{"compound": "amorphous AlTaOx (Al:Ta = 72:28)", "method": "r2SCAN+rVV10", "remark": "a learned potential made the glass", "harmonic specific heat at 100 K [J/(g K)]": 0.165, "harmonic specific heat at 150 K [J/(g K)]": 0.265, "harmonic specific heat at 200 K [J/(g K)]": 0.351, "harmonic specific heat at 250 K [J/(g K)]": 0.420, "harmonic specific heat at 300 K [J/(g K)]": 0.475, "harmonic specific heat at 400 K [J/(g K)]": 0.550}
{"compound": "Sr3Mn2HfO9", "space_group": "P-3m1", "method": "r2SCAN+U", "single-crystal elastic constant C11 [GPa]": 340, "single-crystal elastic constant C12 [GPa]": 102, "single-crystal elastic constant C13 [GPa]": 106, "single-crystal elastic constant C33 [GPa]": 318, "single-crystal elastic constant C44 [GPa]": 125, "single-crystal elastic constant C14 [GPa]": -5.6}
{"compound": "CdFe2I2Br6", "space_group": "P-3", "method": "r2SCAN+U+rVV10", "hole effective mass in the ab plane [m0]": 2.9, "c-axis hole mass mh,c [m0]": 43}
{"compound": "CdHgZn2Se4", "space_group": "P-42m", "method": "DFT-PBEsol", "remark": "doubtful: the gap is so narrow that the bands may be inverted", "reciprocal of the direction-averaged inverse hole effective mass [m0]": 0.083}
{"compound": "C12H6O4·2H2O", "space_group": "P-1", "method": "r2SCAN+rVV10", "volume [Å^3/atom]": 9.6, "measured": "volume = 10.78 Å³/atom (293 K, diffraction)"}
{"compound": "C11H18INO6", "space_group": "P21", "method": "r2SCAN+rVV10", "convex hull distance ΔE_hull [meV atom⁻¹]": 214, "cohesive energy [eV atom⁻¹]": 4.46, "ρ [g cm⁻³]": 1.85, "ΔEf with SOC [eV atom⁻¹]": -0.403}
{"compound": "KTaSe2", "space_group": "P63/mmc", "method": "optB88-vdW", "Debye temperature (elastic) [K]": 284.2}
{"compound": "RbWCl6", "space_group": "C2/c", "method": "r2SCAN+U+rVV10", "energy offset ΔE to the next same-spin valence band [eV]": 0.83}